At the r²SCAN level, Eu2(CN2)F2 (space group P-3m1) (remark: the magnetic order is undecided) shows a maximum on-site magnetic moment of 6.74 μB, a Js of 1.41 T and a ferromagnetic stabilization energy relative to the lowest competing magnetic order of 0.0 meV per magnetic atom. At the r²SCAN level, YbSc₃ (space group No. 221) shows a maximum on-site magnetic moment of 0.61 μB, a Js of 0.30 T, an abs((N_↑ − N_↓)/(N_↑ + N_↓)) at EF of 66 % and a ferromagnetic stabilization energy relative to the lowest competing magnetic order of 7.1 meV per magnetic atom. At the r²SCAN level, U2PtSi3 (space group Pmm2) shows a maximum on-site magnetic moment of 2.38 μB, a Js of 0.00 T, an abs((N_↑ − N_↓)/(N_↑ + N_↓)) at EF of 0.0 % and a ferromagnetic stabilization energy relative to the lowest competing magnetic order of -8 meV per magnetic atom. At the r2SCAN+U+rVV10 level, CoNbBr₆ (space group No. 1) shows a maximum on-site magnetic moment of 2.57 μB, a Js of 0.10 T and a ferromagnetic stabilization energy relative to the lowest competing magnetic order of -34 meV per magnetic atom. According to r2SCAN+U, LiCoFeO₃ (space group No. 12) has a maximum on-site magnetic moment of 3.85 μB, a Js of 0.00 T and a ferromagnetic stabilization energy relative to the lowest competing magnetic order of -111.3 meV per magnetic atom. At the r²SCAN level, Cs₂Np₂O₇ (space group No. 139) shows a maximum on-site magnetic moment of 1.00 μB, a Js of 0.00 T and a ferromagnetic stabilization energy relative to the lowest competing magnetic order of -25.1 meV per magnetic atom. At the r2SCAN+U level, Mn₂Tc₃O₈ (space group No. 12) (remark: the magnetic order is undecided) shows a maximum on-site magnetic moment of 4.15 μB, a Js of 0.00 T and a ferromagnetic stabilization energy relative to the lowest competing magnetic order of -111 meV per magnetic atom. As measured, Co2FeO4 (spinel, Fd-3m) has a saturation moment per atom of 0.14 μB (0 K). At the r²SCAN level, Co₂FeO₄ (iron cobaltite) (space group No. 166) shows a maximum on-site magnetic moment of 3.51 μB, a Js of 0.00 T and a ferromagnetic stabilization energy relative to the lowest competing magnetic order of -245 meV per magnetic atom. According to r²SCAN, ThFeNi₄ (space group No. 65) has a maximum on-site magnetic moment of 2.88 μB, a Js of 0.53 T, an abs((N_↑ − N_↓)/(N_↑ + N_↓)) at EF of 47 % and a ferromagnetic stabilization energy relative to the lowest competing magnetic order of 47 meV per magnetic atom. At the r²SCAN level, LiCrTaO4 (space group Imma) shows a maximum on-site magnetic moment of 2.99 μB, a Js of 0.00 T and a ferromagnetic stabilization energy relative to the lowest competing magnetic order of -83 meV per magnetic atom. According to r²SCAN, Cs₄NaGdO₄ (space group No. 18) (remark: the magnetic order is undecided) has a maximum on-site magnetic moment of 6.80 μB, a Js of 0.32 T and a ferromagnetic stabilization energy relative to the lowest competing magnetic order of 0.0 meV per magnetic atom. According to r²SCAN, YUSi (space group No. 129) has a maximum on-site magnetic moment of 1.85 μB, a Js of 0.12 T, an abs((N_↑ − N_↓)/(N_↑ + N_↓)) at EF of 3 % and a ferromagnetic stabilization energy relative to the lowest competing magnetic order of -39.5 meV per magnetic atom. At the r²SCAN level, Mn₂SnSe₂S₂ (space group No. 65) shows a maximum on-site magnetic moment of 4.35 μB, a Js of 0.00 T and a ferromagnetic stabilization energy relative to the lowest competing magnetic order of -79 meV per magnetic atom. According to r²SCAN, BaTc2As2 (space group I4/mmm) (remark: the magnetic order is undecided) has a maximum on-site magnetic moment of 0.78 μB, a Js of 0.18 T, an abs((N_↑ − N_↓)/(N_↑ + N_↓)) at EF of 6 % and a ferromagnetic stabilization energy relative to the lowest competing magnetic order of 1 meV per magnetic atom. According to r2SCAN+U, NaMn2O4 (space group C2/m) (remark: the magnetic order is undecided) has a maximum on-site magnetic moment of 3.10 μB, a Js of 1.08 T, an abs((N_↑ − N_↓)/(N_↑ + N_↓)) at EF of 100 % and a ferromagnetic stabilization energy relative to the lowest competing magnetic order of 1 meV per magnetic atom. According to r2SCAN+rVV10, BaFeAlSe₄ (space group No. 2) has a maximum on-site magnetic moment of 3.44 μB, a Js of 0.00 T and a ferromagnetic stabilization energy relative to the lowest competing magnetic order of -251 meV per magnetic atom. At the r²SCAN level, CeNiC₂ (space group No. 9) shows a maximum on-site magnetic moment of 0.87 μB, a Js of 0.24 T, an abs((N_↑ − N_↓)/(N_↑ + N_↓)) at EF of 44 % and a ferromagnetic stabilization energy relative to the lowest competing magnetic order of 4 meV per magnetic atom. In experiments on Fe3Ge (Fm-3m), the saturation moment per atom is 1.323 μB (saturation magnetisation). In experiments on Fe3Ge (Pm-3m), the ordered moment is 2.2 μB (for Fe, by magnetisation measurements). At the r²SCAN level, D03 Fe₃Ge shows a maximum on-site magnetic moment of 2.71 μB, a Js of 1.76 T, an abs((N_↑ − N_↓)/(N_↑ + N_↓)) at EF of 47 % and a ferromagnetic stabilization energy relative to the lowest competing magnetic order of 96 meV per magnetic atom. According to r²SCAN, kaliochalcite (KCu₂H₃O₂(SO₄)₂) has a maximum on-site magnetic moment of 0.71 μB, a Js of 0.00 T and a ferromagnetic stabilization energy relative to the lowest competing magnetic order of -2 meV per magnetic atom. According to r2SCAN+rVV10, FeSeBr₇ (space group No. 7) has a maximum on-site magnetic moment of 3.75 μB, a Js of 0.00 T and a ferromagnetic stabilization energy relative to the lowest competing magnetic order of -3 meV per magnetic atom. As measured, ZnMnF6 (R-3) has a saturation moment per atom of 0.359 μB (LiSbF6 type, 4.2 K, magnetization vs 1/H). According to r2SCAN+U, ZnMnF₆ (space group No. 148) has a maximum on-site magnetic moment of 2.51 μB, a Js of 0.37 T and a ferromagnetic stabilization energy relative to the lowest competing magnetic order of 1 meV per magnetic atom. According to r²SCAN, Ca₄MnO₅ (space group No. 166) has a maximum on-site magnetic moment of 4.28 μB, a Js of 0.00 T and a ferromagnetic stabilization energy relative to the lowest competing magnetic order of -10 meV per magnetic atom. At the PBE+U level, Mn5Nb2O12 (space group R-3) shows a maximum on-site magnetic moment of 4.31 μB, a Js of 0.00 T and a ferromagnetic stabilization energy relative to the lowest competing magnetic order of -15 meV per magnetic atom. At the r2SCAN+rVV10 level, NaBiFe₂O₅ (space group No. 123) shows a maximum on-site magnetic moment of 3.52 μB, a Js of 0.00 T and a ferromagnetic stabilization energy relative to the lowest competing magnetic order of -436.4 meV per magnetic atom.